Task: estimate the r²SCAN+rVV10 result for BaAg2SiTe2Se2 (space group C2).
Answer: principal EFG component Vzz at the Si site 0.72 ×10²¹ V/m², electric field gradient asymmetry η at the silicon nucleus 0.60, principal EFG component Vzz at the Te site 38.4 ×10²¹ V/m², electric field gradient asymmetry η at the tellurium nucleus 0.79, principal EFG component Vzz at the Se site 24.5 ×10²¹ V/m² and electric field gradient asymmetry η at the selenium nucleus 0.66

Task: estimate the r²SCAN+rVV10 with HSE06 band edges result for a Bi-site vacancy in LaBi3Se6 (space group P2_1/m) (Wyck. 2e, frac. coords 0.34 0.25 0.44, defect's lowest-energy growth limit) (remark: further charges may be stable).
Answer: formation energy E_f of the defect with charge +3 for a Fermi level at the top of the valence band 1.67 eV, formation energy E_f of the defect with charge +2 for a Fermi level at the top of the valence band 1.77 eV, formation energy E_f of the defect with charge +1 for a Fermi level at the top of the valence band 1.80 eV, formation energy E_f of the defect with charge -1 for a Fermi level at the top of the valence band 2.87 eV, formation energy E_f of the defect with charge -2 for a Fermi level at the top of the valence band 3.54 eV and formation energy E_f of the defect with charge -3 for a Fermi level at the top of the valence band 3.64 eV

Task: estimate the G0W0+BSE result for Cs2CaH4 (space group I4/mmm).
Answer: lowest direct exciton binding energy 0.744 eV, lowest dipole-allowed exciton energy 5.025 eV and BSE refractive index at 589 nm 1.798

Q: What does r²SCAN+rVV10 with HSE06 band edges give for an YPt2 (100) [Fd-3m] contact to BeS (100) [F-43m] (remark: this method failed a lab check: a barrier's change between two metals on one substrate)?
A: The electron Schottky barrier is 1.25 eV and the hole Schottky barrier is 2.83 eV.

Task: estimate the PET-OMat-S (machine-learned potential) result for MgRuPtAl (space group F-43m).
Answer: bulk modulus K 161 GPa

Task: estimate the r²SCAN+rVV10 with HSE06 band edges result for the Bi2MgO6 (110) [P4_2/mnm]/BaTiO3 (010) [Amm2] interface.
Answer: valence-band edge of Bi2MgO6 above that of BaTiO3 -0.335 eV and conduction-band edge of Bi2MgO6 above that of BaTiO3 -2.78 eV

Q: What does MS-B86bl give for a TaNiSi(11-20) slab (space group R-3m) (7.7 Å thick film)?
A: The electronic density of states near the Fermi level (within about 0.2 eV) is 0.734 states/eV per atom.

Task: estimate the r²SCAN+U result for CuMgCoO4 (space group Imma).
Answer: bandgap pressure coefficient αP 1.2 meV/GPa, calculated slope of Eg versus the natural logarithm of volume -0.24 eV, calculated slope of the minimum direct gap vs. ln(V/V0) -0.68 eV, log-log slope of magnetic moment versus volume 0.11 and inverse volume compressibility 193 GPa

Q: What does Boltzmann equation in r²SCAN give for MgHg2Te3 (space group Imm2) (temperature: 300)?
A: The isotropic average of the lattice thermal conductivity tensor at 300 K (Boltzmann transport, r2SCAN meta-GGA) is 0.75 W m-1 K-1, the lattice thermal conductivity along the least conductive direction at 300 K (r2SCAN) is 0.606 W m-1 K-1, the lattice thermal conductivity anisotropy ratio κ_max/κ_min at 300 K (BTE, r2SCAN) is 1.42, the average relative linewidth ⟨Γ/ω⟩ at 300 K from the r2SCAN phonon Boltzmann equation is 6.88 % and the ratio of coherence conductivity κc to total lattice thermal conductivity κL at 300 K (BTE with the r2SCAN functional) is 10.66 %.

Task: estimate the r²SCAN+D3(BJ) result for Bi2Sb4SeTe8 (space group Cm) (ε_biax = +3.6% in the (001) plane, all other strains zero).
Answer: energy difference ΔE with respect to the unstrained lattice 22.67 meV atom⁻¹ and average in-plane stress (tensile positive) 2.842 GPa

Measurements on C10H8N2Se (P-1) find a volume of 11.11 Å³/atom (291 K, diffraction).
Q: What does r²SCAN+rVV10 give for C10H8N2Se (space group P-1)?
A: The cell volume per atom is 10.2 Å³/atom.

Q: What does DFT-r2SCAN give for CaNiSn4 (space group Cmcm)?
A: The principal EFG component Vzz at the Ca site is -1.16 ×10²¹ V/m², the electric field gradient asymmetry η at the calcium nucleus is 1, the absolute value of eQV_zz/h at the calcium nucleus is 1.15 MHz, the highest ν_NQR(Ca) is 0.220 MHz, the principal EFG component Vzz at the Ni site is 0.79 ×10²¹ V/m² and the electric field gradient asymmetry η at the nickel nucleus is 0.12.